First-principles data

compound & space group & method & remark & result & measured \\
\hline
B₃N₄Sc & P4̄3m & DFT (PBEsol) & - & wavenumber of the lowest-lying optical phonon at the Brillouin zone centre (negative if imaginary) 316.8 cm^-1; Cp at room temperature 109.52 J/(mol K); S_298.15 73.816 J/(mol K) & - \\
Rh₂Ru & Immm & PET-OMAD-S (machine-learned potential) & - & wavenumber of the lowest-lying optical phonon at the Brillouin zone centre (negative if imaginary) 155.0 cm^-1; coefficient of linear expansion at room temperature averaged over the three principal axes 7.909 10⁻⁶/K; average Grüneisen parameter at room temperature 2.393; Cp at room temperature 71.28 J/(mol K); S_298.15 88.62 J/(mol K) & - \\
AuLaSn & F4̄3m & PET-OMAD-S (machine-learned potential) & - & wavenumber of the lowest-lying optical phonon at the Brillouin zone centre (negative if imaginary) 108.3 cm^-1; coefficient of linear expansion at room temperature averaged over the three principal axes 12.58 10⁻⁶/K; average Grüneisen parameter at room temperature 1.912; Cp at room temperature 74.97 J/(mol K); S_298.15 142.14 J/(mol K) & - \\
AlB3P3As & Pm & DFT (PBEsol) & - & wavenumber of the lowest-lying optical phonon at the Brillouin zone centre (negative if imaginary) 63.94 cm^-1; coefficient of linear expansion at room temperature averaged over the three principal axes 3.592 10⁻⁶/K; average Grüneisen parameter at room temperature 0.672; Cp at room temperature 140.56 J/(mol K); S_298.15 118.16 J/(mol K) & - \\
MoSiZr & Pnma & PET-OMAD-S (machine-learned potential) & - & wavenumber of the lowest-lying optical phonon at the Brillouin zone centre (negative if imaginary) 134.4 cm^-1; coefficient of linear expansion at room temperature averaged over the three principal axes 6.705 10⁻⁶/K; average Grüneisen parameter at room temperature 1.529; Cp at room temperature 67.17 J/(mol K); S_298.15 75.57 J/(mol K) & - \\
B₂CoW₂ & Immm & DFT (PBEsol) & - & wavenumber of the lowest-lying optical phonon at the Brillouin zone centre (negative if imaginary) 171.2 cm^-1; coefficient of linear expansion at room temperature averaged over the three principal axes 5.330 10⁻⁶/K; average Grüneisen parameter at room temperature 1.774; Cp at room temperature 99.60 J/(mol K); S_298.15 102.15 J/(mol K) & - \\
CN₃Ti₄ & Cmmm & PET-OMAD-S (machine-learned potential) & - & wavenumber of the lowest-lying optical phonon at the Brillouin zone centre (negative if imaginary) 223.5 cm^-1; coefficient of linear expansion at room temperature averaged over the three principal axes 6.076 10⁻⁶/K; average Grüneisen parameter at room temperature 1.651; Cp at room temperature 142.32 J/(mol K); S_298.15 108.48 J/(mol K) & - \\
In2Si2O7 & C2/m & DFT (PBEsol) & - & wavenumber of the lowest-lying optical phonon at the Brillouin zone centre (negative if imaginary) 106.9 cm^-1; coefficient of linear expansion at room temperature averaged over the three principal axes 2.201 10⁻⁶/K; average Grüneisen parameter at room temperature 0.444; Cp at room temperature 189.5 J/(mol K); S_298.15 189.5 J/(mol K) & - \\
S₂Zr & C2/m & PET-OMAD-S (machine-learned potential) & - & wavenumber of the lowest-lying optical phonon at the Brillouin zone centre (negative if imaginary) 66.27 cm^-1; coefficient of linear expansion at room temperature averaged over the three principal axes 9.620 10⁻⁶/K; average Grüneisen parameter at room temperature 0.770; Cp at room temperature 68.64 J/(mol K); S_298.15 91.35 J/(mol K) & S2Zr (P-3m1): linear thermal expansion coefficient 11.7 10⁻⁶/K (300 to 1273 K), heat capacity 68.8 J/(mol K) (298 K), standard entropy 18.7 cal/(mol K) (298 K) \\
BiGa₂In₂P₃ & Cmm2 & PET-OMAD-S (machine-learned potential) & - & wavenumber of the lowest-lying optical phonon at the Brillouin zone centre (negative if imaginary) 41.93 cm^-1; coefficient of linear expansion at room temperature averaged over the three principal axes 5.018 10⁻⁶/K; average Grüneisen parameter at room temperature 0.583; Cp at room temperature 184.80 J/(mol K); S_298.15 281.68 J/(mol K) & - \\
AsCaCu & P6₃/mmc & r2SCAN meta-GGA & - & wavenumber of the lowest-lying optical phonon at the Brillouin zone centre (negative if imaginary) 86.65 cm^-1; coefficient of linear expansion at room temperature averaged over the three principal axes 13.75 10⁻⁶/K; average Grüneisen parameter at room temperature 1.384; Cp at room temperature 72.42 J/(mol K); S_298.15 102.96 J/(mol K) & - \\
BCu₂InSe₄ & I4̄ & DFT (PBEsol) & - & wavenumber of the lowest-lying optical phonon at the Brillouin zone centre (negative if imaginary) 57.81 cm^-1; coefficient of linear expansion at room temperature averaged over the three principal axes 8.471 10⁻⁶/K; average Grüneisen parameter at room temperature 1.058; Cp at room temperature 182.64 J/(mol K); S_298.15 268.64 J/(mol K) & - \\
ordered Ti₀.₅Zr₀.₅B₂ & P6/mmm & DFT (PBEsol) & - & wavenumber of the lowest-lying optical phonon at the Brillouin zone centre (negative if imaginary) 255.4 cm^-1; coefficient of linear expansion at room temperature averaged over the three principal axes 4.674 10⁻⁶/K; linear thermal expansion coefficient perpendicular to the c axis at room temperature 3.843 10⁻⁶/K; linear thermal expansion coefficient parallel to the c axis at room temperature 6.336 10⁻⁶/K; average Grüneisen parameter at room temperature 1.302; Cp at room temperature 46.11 J/(mol K) & - \\
Ta2TiC3 & I4/mmm & DFT (PBEsol) & - & wavenumber of the lowest-lying optical phonon at the Brillouin zone centre (negative if imaginary) 141.3 cm^-1; coefficient of linear expansion at room temperature averaged over the three principal axes 5.183 10⁻⁶/K; average Grüneisen parameter at room temperature 1.760; Cp at room temperature 109.50 J/(mol K); S_298.15 109.38 J/(mol K) & - \\
wurtzite InP & P63mc & DFT (PBEsol) & - & wavenumber of the lowest-lying optical phonon at the Brillouin zone centre (negative if imaginary) 52.19 cm^-1; coefficient of linear expansion at room temperature averaged over the three principal axes 4.229 10⁻⁶/K; linear thermal expansion coefficient perpendicular to the c axis at room temperature 4.126 10⁻⁶/K; linear thermal expansion coefficient parallel to the c axis at room temperature 4.436 10⁻⁶/K; average Grüneisen parameter at room temperature 0.569; Cp at room temperature 45.34 J/(mol K) & InP (F-43m): linear thermal expansion coefficient 4.75 10⁻⁶/K (288 to 923 K), linear thermal expansion coefficient 4.5 10⁻⁶/K (300 K), Grüneisen parameter 0.6 (high-temperature value, thermal expansion); InP (zincblende, F-43m): heat capacity 45.2 J/(mol K) (300 K) \\
Co₄Mg₃Si₄ & I4̄3m & DFT (PBEsol) & - & wavenumber of the lowest-lying optical phonon at the Brillouin zone centre (negative if imaginary) 94.98 cm^-1; coefficient of linear expansion at room temperature averaged over the three principal axes 8.019 10⁻⁶/K; average Grüneisen parameter at room temperature 1.254; Cp at room temperature 244.5 J/(mol K); S_298.15 295.2 J/(mol K) & - \\
Ni₂ScZr & Fm3̄m & DFT (PBEsol) & - & wavenumber of the lowest-lying optical phonon at the Brillouin zone centre (negative if imaginary) 69.32 cm^-1; coefficient of linear expansion at room temperature averaged over the three principal axes 14.48 10⁻⁶/K; average Grüneisen parameter at room temperature 2.246; Cp at room temperature 101.00 J/(mol K); S_298.15 159.28 J/(mol K) & - \\
Ta₂Ti & I4/mmm & DFT (PBEsol) & - & wavenumber of the lowest-lying optical phonon at the Brillouin zone centre (negative if imaginary) 134.2 cm^-1; coefficient of linear expansion at room temperature averaged over the three principal axes 7.374 10⁻⁶/K; average Grüneisen parameter at room temperature 1.516; Cp at room temperature 76.59 J/(mol K); S_298.15 124.02 J/(mol K) & - \\
PtRh₃ & Cmmm & r2SCAN meta-GGA & - & wavenumber of the lowest-lying optical phonon at the Brillouin zone centre (negative if imaginary) 119.9 cm^-1; coefficient of linear expansion at room temperature averaged over the three principal axes 8.501 10⁻⁶/K; average Grüneisen parameter at room temperature 2.463; Cp at room temperature 100.80 J/(mol K); S_298.15 137.16 J/(mol K) & - \\
AlCdSbTe & R3m & PET-OMAD-S (machine-learned potential) & - & wavenumber of the lowest-lying optical phonon at the Brillouin zone centre (negative if imaginary) 40.53 cm^-1; coefficient of linear expansion at room temperature averaged over the three principal axes 4.994 10⁻⁶/K; linear thermal expansion coefficient perpendicular to the c axis at room temperature 3.571 10⁻⁶/K; linear thermal expansion coefficient parallel to the c axis at room temperature 7.840 10⁻⁶/K; average Grüneisen parameter at room temperature 0.533; Cp at room temperature 94.60 J/(mol K) & - \\
cotunnite-type PbBr2 & Pnma & PET-OMAD-S (machine-learned potential) & - & wavenumber of the lowest-lying optical phonon at the Brillouin zone centre (negative if imaginary) 14.22 cm^-1; coefficient of linear expansion at room temperature averaged over the three principal axes 31.79 10⁻⁶/K; average Grüneisen parameter at room temperature 1.341; Cp at room temperature 76.68 J/(mol K); S_298.15 159.78 J/(mol K) & heat capacity 80.1 J/(mol K) (298 K), standard entropy 161.4 J/(mol K) (C23, 298 K) \\
Sc3InO & Pm-3m & r2SCAN meta-GGA & - & wavenumber of the lowest-lying optical phonon at the Brillouin zone centre (negative if imaginary) 152.7 cm^-1; coefficient of linear expansion at room temperature averaged over the three principal axes 11.26 10⁻⁶/K; average Grüneisen parameter at room temperature 1.651; Cp at room temperature 115.95 J/(mol K); S_298.15 138.75 J/(mol K) & - \\
löllingite (As₂Fe) & - & PET-OMAD-S (machine-learned potential) & - & wavenumber of the lowest-lying optical phonon at the Brillouin zone centre (negative if imaginary) 117.2 cm^-1; coefficient of linear expansion at room temperature averaged over the three principal axes 7.451 10⁻⁶/K; average Grüneisen parameter at room temperature 1.238; Cp at room temperature 68.58 J/(mol K); S_298.15 80.31 J/(mol K) & heat capacity 17.8 cal/(mol K) (283 to 373 K), standard entropy 80.06 J/(mol K) (loellingite, 298 K) \\
AsBeGeP & I2₁2₁2₁ & r2SCAN meta-GGA & - & wavenumber of the lowest-lying optical phonon at the Brillouin zone centre (negative if imaginary) 123.1 cm^-1; coefficient of linear expansion at room temperature averaged over the three principal axes 5.287 10⁻⁶/K; average Grüneisen parameter at room temperature 0.729; Cp at room temperature 82.32 J/(mol K); S_298.15 90.52 J/(mol K) & - \\
Ba₃S₂Se & P3̄m1 & r2SCAN meta-GGA & - & wavenumber of the lowest-lying optical phonon at the Brillouin zone centre (negative if imaginary) 62.08 cm^-1; coefficient of linear expansion at room temperature averaged over the three principal axes 12.93 10⁻⁶/K; linear thermal expansion coefficient perpendicular to the c axis at room temperature 12.96 10⁻⁶/K; linear thermal expansion coefficient parallel to the c axis at room temperature 12.87 10⁻⁶/K; average Grüneisen parameter at room temperature 1.411; Cp at room temperature 147.48 J/(mol K) & - \\
antifluorite GeMg₂ & - & DFT-LDA & - & wavenumber of the lowest-lying optical phonon at the Brillouin zone centre (negative if imaginary) 222.1 cm^-1; coefficient of linear expansion at room temperature averaged over the three principal axes 15.02 10⁻⁶/K; average Grüneisen parameter at room temperature 1.376; Cp at room temperature 70.38 J/(mol K); S_298.15 87.30 J/(mol K) & linear thermal expansion coefficient 15 10⁻⁶/K (300 K), Grüneisen parameter 1.46 (polycrystal, 295 K, macroscopic value from thermal expansion and calorimetry), heat capacity 16.62 cal/(mol K) (298 K), standard entropy 86.7 J/(mol K) (298 K) \\
AlPS₄ & I4̄ & DFT (PBEsol) & - & wavenumber of the lowest-lying optical phonon at the Brillouin zone centre (negative if imaginary) 101.3 cm^-1; one-third of the trace of the high-frequency dielectric tensor 5.457; coefficient of linear expansion at room temperature averaged over the three principal axes 12.19 10⁻⁶/K; average Grüneisen parameter at room temperature 0.548; Cp at room temperature 125.46 J/(mol K); S_298.15 150.24 J/(mol K) & - \\
WC-type SeZr & P6̄m2 & PET-OMAD-S (machine-learned potential) & - & wavenumber of the lowest-lying optical phonon at the Brillouin zone centre (negative if imaginary) 236.1 cm^-1; coefficient of linear expansion at room temperature averaged over the three principal axes 8.468 10⁻⁶/K; average Grüneisen parameter at room temperature 1.505; Cp at room temperature 47.26 J/(mol K); S_298.15 60.90 J/(mol K) & - \\
TiSe & P-6m2 & DFT (PBEsol) & - & wavenumber of the lowest-lying optical phonon at the Brillouin zone centre (negative if imaginary) 272.4 cm^-1; coefficient of linear expansion at room temperature averaged over the three principal axes 9.250 10⁻⁶/K; linear thermal expansion coefficient perpendicular to the c axis at room temperature 9.673 10⁻⁶/K; linear thermal expansion coefficient parallel to the c axis at room temperature 8.406 10⁻⁶/K; average Grüneisen parameter at room temperature 1.537; Cp at room temperature 46.16 J/(mol K) & - \\
AuBiCa₂ & Fm3̄m & r2SCAN meta-GGA & - & wavenumber of the lowest-lying optical phonon at the Brillouin zone centre (negative if imaginary) 32.86 cm^-1; coefficient of linear expansion at room temperature averaged over the three principal axes 25.48 10⁻⁶/K; average Grüneisen parameter at room temperature 2.364; Cp at room temperature 102.60 J/(mol K); S_298.15 197.08 J/(mol K) & - \\
AuPO4 & C2/c & PET-OMAD-S (machine-learned potential) & doubtful: it relaxed to a cell whose proportions differ from the given one's by over 8% & wavenumber of the lowest-lying optical phonon at the Brillouin zone centre (negative if imaginary) 92.91 cm^-1; coefficient of linear expansion at room temperature averaged over the three principal axes 0.216 10⁻⁶/K; average Grüneisen parameter at room temperature 0.007; Cp at room temperature 100.08 J/(mol K); S_298.15 110.76 J/(mol K) & - \\
Ga₂MgNb & P4/mmm & r2SCAN meta-GGA & - & wavenumber of the lowest-lying optical phonon at the Brillouin zone centre (negative if imaginary) 141.3 cm^-1; coefficient of linear expansion at room temperature averaged over the three principal axes 13.01 10⁻⁶/K; average Grüneisen parameter at room temperature 1.794; Cp at room temperature 96.32 J/(mol K); S_298.15 127.28 J/(mol K) & - \\